## alunite (Al3H6KO14S2)
vdW-DF3-opt2 results
lattice constant a: 7.010 Å
lattice constant c: 17.072 Å
experiment: a = 6.982, c = 17.32 Å (alunite)

## 211 MAX phase AlCTi2, ε_[0001] = +2%, uniaxial
DFT (r2SCAN) results
lattice constant a: 3.046 Å
lattice constant c: 13.99 Å
density: 3.981 g/cm³
mean distance to the nearest neighbour: 2.311 Å
shortest distance from Al to its first shell of neighbours: 2.928 Å
longest distance from Al to its first shell of neighbours: 3.046 Å
experiment: unstrained AlCTi2 (211 MAX phase, P63/mmc): density 4.1 g/cm³; unstrained AlCTi2 (MAX phase, P63/mmc): a = 3.04, c = 13.6 Å

## ordered GaP0.125As0.5Sb0.375 [Cm]
DFT (r2SCAN) results
lattice constant a: 26.92 Å
lattice constant b: 4.115 Å
lattice constant c: 7.129 Å

## AgCs4Li3Te8Ti2 [C2], +2% equibiaxial strain in (001)
DFT (r2SCAN) results
lattice constant a: 13.50 Å
lattice constant b: 13.67 Å
lattice constant c: 8.145 Å
density: 4.317 g/cm³
mean distance to the nearest neighbour: 2.954 Å
shortest distance from Te to its first shell of neighbours: 2.622 Å

## Cu3RuY4 [P4/mmm]
DFT (r2SCAN) results
lattice constant a: 3.437 Å
lattice constant c: 13.86 Å
density: 6.563 g/cm³
mean distance to the nearest neighbour: 2.966 Å

## LaNi12B6 [Cmc21]
HSE06+D3 results
lattice constant a: 9.389 Å
lattice constant b: 7.258 Å
lattice constant c: 10.858 Å
experiment: a = 9.598, b = 7.414, c = 11.075 Å (diffraction, on the paper's own axes)

## BeCd2Zn5Te8 [R3m]
hybrid DFT (HSE06) results
lattice constant a: 4.367 Å
lattice constant c: 86.28 Å
density: 5.529 g/cm³
mean distance to the nearest neighbour: 2.641 Å

## Sc2SnSb [R-3m]
DFT (r2SCAN) results
lattice constant a: 4.009 Å
lattice constant c: 21.95 Å
density: 5.387 g/cm³
mean distance to the nearest neighbour: 2.926 Å

## Hg5SeTe4 [Cm], Ag substituting for Hg (site 5 of 5), 1 in 15
DFT (r2SCAN) results
lattice constant a: 7.941 Å
lattice constant b: 4.584 Å
lattice constant c: 18.84 Å
mean distance from the doped site to its 4 nearest neighbours: 2.750 Å
change in volume per atom: -1.158 %

## B2Cr3 [P4/mbm]
DFT (PBEsol) results
lattice constant a: 5.523 Å
lattice constant c: 2.849 Å
density: 6.787 g/cm³
mean distance to the nearest neighbour: 2.035 Å
experiment: B2Cr3 (phase not stated): density 6.13 g/cm³ (pycnometry)

## ErPO4 [I41/amd]
DFT (PBE) results
lattice constant a: 6.918 Å
lattice constant c: 6.013 Å
experiment: a = 6.851, c = 5.997 Å (xenotime, single crystal, single-crystal X-ray diffraction)

## Ga2O5Zn2 [R3m], -1.5% equibiaxial strain in (10-10)
hybrid DFT (HSE06) results
lattice constant a: 3.212 Å
lattice constant c: 33.16 Å
density: 5.988 g/cm³
mean distance to the nearest neighbour: 1.938 Å
shortest distance from O to its first shell of neighbours: 1.838 Å
longest distance from O to its first shell of neighbours: 2.113 Å